Calculated properties

When Li3AlBi2 (Ibam) is calculated with DFT (r2SCAN), the energy above hull is 0.0 meV/atom, the cohesive energy is 2.57 eV/atom, the density is 5.54 g/cm³ and the formation energy with spin-orbit coupling is -0.398 eV/atom. We ran DFT (r2SCAN) on tetragonal Ce2VCdAs2O2 (P-4m2) and found that its cohesive energy is 5.09 eV/atom and its density is 6.79 g/cm³. When monoclinic Sr3In2Ga4 (C2/m) is calculated with DFT (r2SCAN), the colour CIELAB (L*) is 72, the colour CIELAB (a*) is 11, the colour CIELAB (b*) is 3 and the colour CIELAB (C*) is 12. We ran r²SCAN+rVV10 on TmIn3(100) (Pm-3m) with a TiSi2(010) (Cmcm) overlayer and found that its work of separation is 2.25 J/m², its shortest distance across is 2.65 Å and its contact potential is 0.01 eV. When monoclinic ordered K0.5Li0.5BeF3 (C2/c) is calculated with DFT (r2SCAN), the quadrupole coupling size (Li) is 0.074 MHz, the highest NQR line (Li) is 0.039 MHz, the field gradient Vzz (Be) is -0.43 ×10²¹ V/m², the field gradient's asymmetry (Be) is 0.44, the quadrupole coupling size (Be) is 0.545 MHz and the highest NQR line (Be) is 0.281 MHz. We ran DFT (r2SCAN) on cubic TaNiGa (F-43m) and found that its lowest optical phonon at the zone centre (negative if imaginary) is 203.4 cm⁻¹. When Hg2TeSe (P-4m2) is calculated with r²SCAN+rVV10, the electrons per atom (filled shells, Hg 5d) is 10, the band centre from the Fermi level (filled shells, Hg 5d) is -6.92 eV, the electrons per atom (filled shells, Te 5s) is 1.9, the band centre from the Fermi level (filled shells, Te 5s) is -11.29 eV, the electrons per atom (filled shells, Te 5p) is 4.8 and the band centre from the Fermi level (filled shells, Te 5p) is -2.40 eV. We ran hybrid DFT (HSE06) on TlAgBi2SnSe2S3 (P3m1) and found that its calculated band gap is 0.46 eV. We ran r²SCAN+U shifted to the HSE06 gap on rhombohedral CaBi2FeO6 (R3) and found that its refractive index at 589 nm (across c) is 2.55 and its refractive index at 589 nm (along c) is 2.43. When monoclinic SrBON (P21/c) (at 600 K) is calculated with DFT (r2SCAN), the cubic forces at classical thermal displacements percent of harmonic is 18, the four phonon percent of heat carrying phonons scattering is 11 and the tunnelling percent of conductivity is 33. We ran DFT (r2SCAN) on trigonal Li2SrSiO4 (P3121) and found that its energy above hull is 0.0 meV/atom, its cohesive energy is 5.52 eV/atom and its density is 3.56 g/cm³. When monoclinic C8H16Br2S2Se (C2/c) is calculated with r²SCAN+rVV10, the energy above hull is 35 meV/atom, the cohesive energy is 3.99 eV/atom and the density is 2.20 g/cm³. We ran r²SCAN with spin–orbit coupling on tetragonal Fe2CoAuN (P4/mmm) and found that its orbital moments (spins along c, Co) is 0.064 μB, its orbital moments (spins along c, N) is 0.004 μB and its orbital moments (spins along a, Co) is 0.057 μB. When SiSe2(010) (Ibam) with a ZnSe(110) (F-43m) overlayer is calculated with r²SCAN+rVV10, the work of separation is 0.15 J/m², the shortest distance across is 3.56 Å and the interface dipole is 0.08 eV. We ran DFT (r2SCAN) on orthorhombic ScRhAl2 (Cmcm) and found that its states at the Fermi level is 0.58 per eV per atom. When tetragonal EuRuGa (P4/nmm) is calculated with DFT (r2SCAN), the quadrupole coupling size (Ru) is 96.6 MHz, the highest NQR line (Ru) is 29.0 MHz, the field gradient Vzz (Ga) is 6.36 ×10²¹ V/m², the field gradient's asymmetry (Ga) is 0.00, the quadrupole coupling size (Ga) is 26.3 MHz and the highest NQR line (Ga) is 13.1 MHz. We ran DFT (r2SCAN) on hexagonal La3MnAlS7 (P63) and found that its vibrational free energy (50 K) is 36 meV/atom, its vibrational free energy (100 K) is 33 meV/atom, its vibrational free energy (200 K) is 16 meV/atom, its vibrational free energy (298 K) is -12 meV/atom, its vibrational free energy (600 K) is -137 meV/atom and its vibrational free energy (1000 K) is -363 meV/atom. Measurements on C10Cl8 (P21/c) find a volume of 17.53 Å³/atom (100 K, diffraction). We ran rVV10 on monoclinic C10Cl8 (P21/c) and found that its volume is 17.8 Å³/atom. When Dy-211 (BaDy2CuO5) is calculated with r²SCAN and PBEsol+U, the strongest infrared line is 268 cm-1, the strongest infrared line's intensity is 1072 km/mol, the total infrared intensity is 6505 km/mol and the highest polar longitudinal frequency is 610 cm-1. We ran DFT (r2SCAN) on a neutral S vacancy in Ba4Mo3S7 (Fm-3m) and found that its change of the net moment by a vacancy is 0.00 μB. When La(H2PO2)3·H2O (P-1) is calculated with hybrid DFT (HSE06), the calculated band gap is 6.89 eV. When Ga2InAsSb2 (Imm2) (+3% uniaxial strain along [001]) is calculated with DFT (r2SCAN), the calculated band gap is 0.00 eV. We ran DFT (r2SCAN) on orthorhombic Ti3Ir2Si3 (Cmcm) and found that its nearest neighbours (Si–Si) is 2.31 Å, its nearest neighbours (Ir–Si) is 2.34 Å and its nearest neighbours (Ti–Si) is 2.58 Å. When CaCuSF (P4/nmm) is calculated with DFT (r2SCAN), the mean on site force constant (Ca) is 105 N/m, the mean on site force constant (Cu) is 42 N/m, the mean on site force constant (S) is 106 N/m and the mean on site force constant (F) is 98 N/m. When a freestanding sheet of In2O (two layers, turned 180°, In over a deeper In) is calculated with r²SCAN+D4, the work function is 4.26 eV. We ran r²SCAN+rVV10 on Rb2SnCl6 (Fm-3m) and found that its mean electron effective mass is 0.50 m_e. When Eu2Zn2As3 (C2/m) is calculated with DFT (r2SCAN), the interband ε2 (0.5 eV) is 18, the interband ε2 (0.75 eV) is 8.5, the interband ε2 (1 eV) is 7.6, the interband ε2 (1.25 eV) is 5.5, the interband ε2 (1.5 eV) is 6.2 and the interband ε2 (2 eV) is 6.2. We ran DFT (r2SCAN) on rhombohedral K4Rh3IrS8 (R-3m) and found that its distance to the next valence band is 0.13 eV. When AcRh2Al5 (Immm) is calculated with DFT (r2SCAN), the colour CIELAB (L*) is 76, the colour CIELAB (a*) is 2, the colour CIELAB (b*) is 3 and the colour CIELAB (C*) is 4. When tetragonal MgMn(SeO4)2 (I-4m2) is calculated with r²SCAN+U, the formation energy is -1.42 eV/atom. When monoclinic CsRb2PaO4 (C2/m) is calculated with r²SCAN shifted to the HSE06 gap, the onset of direct absorption at 1 per μm is 4.60 eV, the calculated onset above band gap is 0.35 eV, the onset of direct absorption at 10 per μm is 5.41 eV, the direct absorption at 589 nm is 0.00 per μm and the efficiency of an ideal solar cell 0.5 μm thick by direct absorption is 0.0 %. We ran r²SCAN+rVV10 on monoclinic HgN2Br2 (C2/m) and found that its field gradient Vzz (N) is -11.5 ×10²¹ V/m², its field gradient's asymmetry (N) is 0.01, its quadrupole coupling size (N) is 5.68 MHz, its highest NQR line (N) is 4.27 MHz, its field gradient Vzz (Br) is 41.7 ×10²¹ V/m² and its field gradient's asymmetry (Br) is 0.09.